DFT results

Q: What does r²SCAN + SOC give for MgMnRh4Al2 (P4/mmm)?
A: The orbital moments (spins along b, Rh) is -0.006 μB and the orbital moments (spins along c, Rh) is -0.001 μB.

Q: What does WC give for CdZnO2 (Cmc21)?
A: The density of states within about 0.2 eV of the Fermi level is 0.039 states/eV per atom.

Q: What does r²SCAN+rVV10 give for hexagonal Hf(0001) on hexagonal BeO(0001)A (remark: this method failed a lab check: work of separation)?
A: The work of separation is 3.11 J/m².

Q: What does a dielectric-dependent hybrid + SOC give for the KTaO3/SrxCa1−xZrO3 (x = 0.5) heterojunction, strained to Ca0.5Pb0.5ZrO3 (001) (remark: this method failed a lab check: barrier for electrons)?
A: The electron barrier from the first layer into the second is 1.885 eV.

Q: What does r2SCAN give for Ba2Pt4Zn3Sn (#115)?
A: The energy of formation is -0.72 eV per atom.

Task: estimate the HSE06 + SOC result for GaN/Al0.375Ga0.625N on In0.3125Al0.6875N(10−10).
Answer: electron barrier from the first layer into the second 0.365 eV, computed first layer's gap 3.043 eV and computed second layer's gap 3.623 eV

Q: What does r2SCAN give for Na2CaPuF8 (#119)?
A: The effective density of valence states at 300 K is 1.6e+21 per cm³, the distance to the next valence band of its spin is 0.16 eV and the distance to the valence top of the other spin is 1.79 eV.

Q: What does EV93 give for Cu2InAlO4 (C2/m)?
A: The mean electronic relative permittivity is 5.178 and the long-wavelength refractive index (mean over directions) is 2.276.

Q: What does r2SCAN give for Ca2In5Sn (#55)?
A: The elastic constant (C11) is 75.8 GPa, the elastic constant (C12) is 22.5 GPa, the elastic constant (C13) is 33.0 GPa, the elastic constant (C22) is 71.7 GPa, the elastic constant (C23) is 33.6 GPa and the elastic constant (C33) is 66.0 GPa.

Experimentally, BaTi2O5 (C2) has a volume of 12.70 Å³/atom (293 K, diffraction).
Q: What does r2SCAN give for barium dititanate (BaTi2O5) (#62)?
A: The volume is 13.8 Å³ per atom.

Q: What does r2SCAN give for ZnGa5 (Cmmm)?
A: The volume is 17.2 Å³ per atom.

Task: estimate the r²SCAN shifted to the HSE06 gap + SOC result for Ba2BiCl (#166).
Answer: refractive index at long wavelengths 2.73, electronic permittivity 7.47, refractive index at 589 nm 2.98, birefringence at long wavelengths 0.052, birefringence at 589 nm 0.618 and onset of direct absorption at 1 per μm 1.14 eV

Task: estimate the r²SCAN+D3(BJ) result for a two-dimensional structure of Po3Bi2 (#166) (3L).
Answer: cleavage energy 0.41 J/m²

Q: What does DD-RSH-CAM give for an Ag-on-Hf substitution (Ag_Hf) in monoclinic hafnium dioxide?
A: The zero phonon line (electron capture at charge -2) is 3.50 eV, the relaxation energy (electron capture at charge -2) is 1.35 eV, the mean phonon energy (electron capture at charge -2) is 65 meV, the lower bound on the Huang Rhys factor (electron capture at charge -2) is 20.6, the classical barrier to nonradiative capture (electron capture at charge -2) is 0.86 eV and the emission peak if radiative (electron capture at charge -2) is 2.16 eV.

Task: estimate the RPA@r²SCAN result for NbMoS4 (#10).
Answer: energy of formation -0.96 eV per atom

Task: estimate the r2SCAN result for NiCu3Au2 (#65).
Answer: plasma frequency 5.90 eV, rms Fermi velocity 7.45 ×10⁵ m/s, resistivity times mean free path 10.9 ×10⁻¹⁶ Ω m², lowest plasma frequency 5.47 eV, highest plasma frequency 6.39 eV and resistivity times mean free path along best axis 9.74 ×10⁻¹⁶ Ω m²

Q: What does r2SCAN give for NbFeNiRh (#47)?
A: The field gradient Vzz (Nb) is -0.68 ×10²¹ V/m², the field gradient's asymmetry (Nb) is 0.33, the quadrupole coupling size (Nb) is 5.26 MHz, the highest NQR line (Nb) is 0.869 MHz, the field gradient Vzz (Fe) is 2.88 ×10²¹ V/m² and the field gradient's asymmetry (Fe) is 0.97.

Q: What does r2SCAN give for Sm3Mn4Sn4 (Immm)?
A: The sizes of spin moments without 4f moments (with spin-orbit coupling, Mn) is 3.95 μB.

Q: What does PBEsol on HSE06 bands + SOC give for AlBiO4 (#65)?
A: The electron mobility at 300 K (mean over directions) is 633.8 cm²/(V s).

Task: estimate the r²SCAN+rVV10 with HSE06 band edges result for orthorhombic GeSe(001)/monoclinic Bi2In4S9(001).
Answer: valence offset (film less substrate) 1.86 eV and conduction offset (film less substrate) 0.882 eV

Q: What does r²SCAN+rVV10 give for Cd2Sn2SbAs3 (C2) (at 600 K)?
A: The median free path (heat carriers) is 73 nm, the median speed (heat carriers) is 2.0 km/s and the median lifetime (heat carriers) is 33 ps.

Q: What does r²SCAN+rVV10 give for CuH10C10P2O2I (#5)?
A: The energy above hull is 258 meV/atom, the cohesive energy is 4.71 eV/atom, the density is 2.19 g/cm³ and the formation energy with spin-orbit coupling is -0.137 eV/atom.

Q: What does r²SCAN+D4 give for SrCu2O2 (#141)?
A: The energy of formation is -1.52 eV per atom.

Experiment gives TiTe2 (P-3m1) a formation enthalpy of -50.9 kcal/mol.
Task: estimate the rVV10 result for 1T-TiTe2 (P-3m1).
Answer: energy of formation -0.64 eV per atom